Laboratory data

Ni6W6C (Fd-3m, Z = 8, powder, 295 K, X-ray diffraction) | experimental | unit-cell volume 1294 Å³
K2HC3N3O3 (Cmcm, Z = 4, 150 K, diffraction) | experimental | unit-cell volume 589.5 Å³